We ran r2SCAN on Ag2GeSbS4 (space group Pmn21) and found that its formation energy is -0.2 eV per atom.
We ran r2SCAN+SOC on Al2Ag5 (space group I4/mmm) (at p = 2.5 GPa) and found that its density of states within about 0.2 eV of the Fermi level is 0.217 states/eV per atom.
We ran r2SCAN on Au2Cu9Pt (space group P4/mmm) and found that its volume is 13 Å³ per atom.
We ran PBEsol on In2Ga3P4Sb (space group Imm2) and found that its volume is 24 Å³ per atom.
When a tin dopant on an indium site in InCu3 (space group P63/mmc) (1 out of 6) is calculated with r2SCAN, the lattice constant a is 5.455 Å, the lattice constant c is 4.315 Å, the mean distance from the doped site to its 12 nearest neighbours is 2.728 Å and the change in volume per atom is 0.273 %.
When CuPbK2Cl6 (space group P21/c) is calculated with r2SCAN+U+rVV10, the field gradient Vzz (Cu) is 18.3 ×10²¹ V/m², the field gradient's asymmetry (Cu) is 0.42, the quadrupole coupling size (Cu) is 97.4 MHz and the highest NQR line (Cu) is 50.1 MHz.
When ZnBaO2 (space group P3121) is calculated with BEEF-vdW, the volume is 18 Å³ per atom. When it is measured, the volume is 17.00 Å³/atom (diffraction).
When Ca2ScPt3Ge4 (space group P-4m2) is calculated with r2SCAN, the electrons per atom (filled shells, Sc 3d) is 1.9, the band centre from the Fermi level (filled shells, Sc 3d) is -1.87 eV, the electrons per atom (filled shells, Pt 5d) is 9.0, the band centre from the Fermi level (filled shells, Pt 5d) is -3.75 eV, the electrons per atom (filled shells, Ge 4s) is 1.5 and the band centre from the Fermi level (filled shells, Ge 4s) is -8.75 eV.
We ran r2SCAN on Ir3Ru (space group Cmmm) and found that its resistivity at 300 K is 6 μΩ cm.
When Ba4OBr6 (space group P63mc) (300 K) is calculated with r2SCAN+rVV10, the frequency below which heat is carried in 100 nm grains (50%) is 29 cm-1 and the frequency below which heat is carried in 100 nm grains (90%) is 110 cm-1.
We ran r2SCAN on AlNi2Ti2Sb (space group I-42d) (300 K) and found that its frequency below which heat is carried (50%) is 69 cm-1 and its frequency below which heat is carried (90%) is 171 cm-1.
When amorphous Sc0.8Ti0.2O1.6 on GaN is calculated with r2SCAN with hybrid band edges (remark: a learned potential made the glass), the hole barrier is 0.878 eV.